Ru3In2B2 (Cmmm) | GGA-PBEsol | computed band gap 0.00 eV
Ga2O3 (#60) | HSE | computed band gap 4.32 eV [lab value: Ga2O3 (C2/m): band gap 4.66 eV]
D019 Ni3Sn, biaxially strained by -1.6% in the (10-10) plane | HSE | computed band gap 0.00 eV [lab value: unstrained Ni3Sn (P63/mmc): band gap 0 eV (a metal, no gap)]
Zn2Ga2O5 (P-1) | r²SCAN | computed band gap 2.26 eV
rutile O2Ti (#136) | DD-r²SCANH | computed band gap 3.45 eV [lab value: band gap 3.03 eV (rutile, bulk)]
GaSc3 (#221) | WC+SOC | computed band gap 0.00 eV
S2SeTeW2 (#38) | DD-r²SCANH with spin-orbit coupling | computed band gap 1.23 eV
La3S6Sb (#4) | DD-RSH-CAM with spin-orbit coupling | computed band gap 2.36 eV
beta-SeSn, biaxially strained by -3% in the (001) plane | HSE | computed band gap 0.39 eV [lab value: unstrained SeSn (Pnma): band gap 0.85 eV (300 K, infrared absorption edge)]
Cu2O5Yb2 (#33) | HSE | computed band gap 3.46 eV
As3BiIn4 (#215) | LAK | computed band gap 0.00 eV
RhScTe (#216) | r²SCAN+rVV10 | computed band gap 0.86 eV
AlGa2InP4 (#115), under biaxial strain of +1% in the (001) plane, other dimensions fixed | HSE | computed band gap 2.17 eV
S3Sb10 (#166) | HSE | computed band gap 0.00 eV
AsGeH (#156) | HSE | computed band gap 2.23 eV
Ba2HCl2F (P4/nmm) | HSE | computed band gap 4.87 eV